Calculated properties

Task: estimate the DFT-PBEsol result for Ta2NbN3 (P-6m2).
Answer: near-Fermi-level density of states (DOS, window half-width ≈ 0.2 eV) 0.060 states/eV per atom, Voigt–Reuss–Hill shear modulus 248.3 GPa, Hill-averaged Young's modulus 604.1 GPa, C11 652.1 GPa, C12 216.3 GPa and C13 156.1 GPa

Task: estimate the DFT-PBE result for bcc Mo.
Answer: atomic volume 15.8 Å3/atom
As measured, Mo (Im-3m) has a volume of 15.58 Å³/atom (diffraction).

Q: What does DFT-r2SCAN give for RuCeC₂ (Cmcm)?
A: The E_form is -0.31 eV/atom.

Task: estimate the GW (G0W0 from PBE) result for rock-salt BaTe (Fm-3m).
Answer: computed smallest direct gap 2.866 eV

Task: estimate the DFT-HSE06 result for BiTl₂ClF₄ (P4/mmm).
Answer: computed Eg 3.33 eV

Q: What does DFT-r2SCAN give for Pt₃Sr (Pm-3m)?
A: The density ρ is 15.28 g/cm3, the atomisation energy per atom is 5.08 eV/atom and the density of states at the Fermi level is 1.053 per eV per atom.

Q: What does Boltzmann equation in PET-MAD, on a structure that the potential relaxed and DFT didn't give for PtBaF₆ (R-3) (temperature: 300)?
A: The direction-averaged lattice thermal conductivity at 300 K from the phonon BTE with a machine-learning interatomic potential is 2.69 W/(m K), the lattice thermal conductivity along the most conductive direction at 300 K from the Boltzmann transport equation with a machine-learned potential is 3.79 W/(m K), the lattice thermal conductivity along the least conductive direction at 300 K (BTE, machine-learned potential) is 2.15 W/(m K), the ratio of κL along the most conductive direction to that along the least conductive at 300 K (Boltzmann transport, ML interatomic potential) is 1.77, the Tr(κL)/3 of the isotope-pure crystal at 300 K from the phonon Boltzmann equation with an ML interatomic potential is 2.70 W/(m K) and the MLIP-predicted mean relative line width of the phonon modes at 300 K from the Peierls-Boltzmann equation is 2.8 %.

Task: estimate the DFT-HSE06 result for CaGaN (P4/nmm).
Answer: net magnetization 0.00 μB per atom

Q: What does r2SCAN+D3 give for MgO₂H₂ (Pna2₁)?
A: The E_form is -1.85 eV/atom.
In experiments on MgO2H2 (P-3m1), the formation enthalpy is -912 kJ/mol (298 K).

Task: estimate the r2SCAN+SOC result for TiP-type ZrAs.
Answer: near-Fermi-level density of states (DOS, window half-width ≈ 0.2 eV) 0.320 states/eV per atom

Task: estimate the DFT-PBEsol result for Mg₄H₃F₅ (Imm2).
Answer: orientationally averaged effective hole mass (harmonic average) 1.473 mₑ, Voigt–Reuss–Hill shear modulus 42.68 GPa, Hill-averaged Young's modulus 108.2 GPa, maximum zone-centre vibrational frequency of the computational cell 1408 1/cm, MgF₂–MgH₂ mixing energy (P42/mnm endmembers as reference) 20.42 meV per atom and ν_VRH 0.268

Task: estimate the DFT-r2SCAN result for Ga₂GeP₂ (Imm2).
Answer: net magnetization 0.00 μB per atom

Task: estimate the the Bethe-Salpeter equation (on r2SCAN's bands) result for calcite-type GaBO₃ (R-3c) (gap: G0W0).
Answer: lowest singlet exciton binding energy from the Bethe–Salpeter equation 0.521 eV, E(first bright exciton) − E(S1) 0.000 meV, energy difference ΔE between the first non-dark singlet state and the lowest singlet state 0.000 meV, first bright exciton's total oscillator strength 1.24 per nm³, oscillator strength of the first bright exciton along its strongest polarization direction 1.9 per nm³ and exciton singlet–triplet splitting 84.2 meV

Task: estimate the vdW-DF-cx result for Tl₃BH₄Cl₂ (P3m1).
Answer: E_form -0.43 eV/atom

Q: What does PBEsol+DMFT at 600 K, paramagnetic give for NiNa₄SbO₆ (C2) (double counting: following, kelvin: 600)?
A: The paramagnetic bandgap Eg calculated with DMFT is 0.3 eV, the largest long-lived local moment along one axis in paramagnetic DMFT is 1.0 Bohr magnetons and the maximum root-mean-square z component of the instantaneous local moment in DMFT is 1.38 Bohr magnetons.

Task: estimate the r2SCAN+rVV10 result for Cu₂CaS₂ (P-3m1).
Answer: net magnetization 0.00 μB per atom